Computed values

DFT (r2SCAN) run on tetragonal CaAl₂S₄ (calcium thioaluminate) (space group I4̄, No. 82) (remark: without LO-TO splitting) finished: highest zone-center phonon = 471 cm⁻¹
DFT (LDA) run on rhombohedral C3 Ge2 Si4 Sn1 (space group R3m, No. 160), at 2 GPa finished: density of states within about 0.2 eV of the Fermi level = 0.131 states/eV per atom
r²SCAN+rVV10 run on LiCaN (space group Pnma) finished: volume = 14.0 Å³ per atom
r²SCAN+U run on tetragonal Hg1 Mn2 O4 (space group I4₁/amd, No. 141) finished: largest atomic moment = 3.36 μB, magnetisation = 0.00 T
DFT (PBEsol) run on BaZn2Si2 (space group I4/mmm) finished: volume = 19.7 Å³ per atom
DFT (r2SCAN) run on tetragonal Ce1 Ge1 Ti1 (space group I4/mmm, No. 139) finished: volume = 22.9 Å³ per atom
LDA+SOC run on zinc-blende boron monophosphide finished: calculated smallest direct gap = 3.377 eV; vs measured: BP (F-43m): smallest direct gap 4.25 eV (film, photo- and electroreflectance)
DFT (r2SCAN) run on rhombohedral Al1 C1 O1 Sc1 (space group R3̄m, No. 166) finished: formation energy = -1.92 eV per atom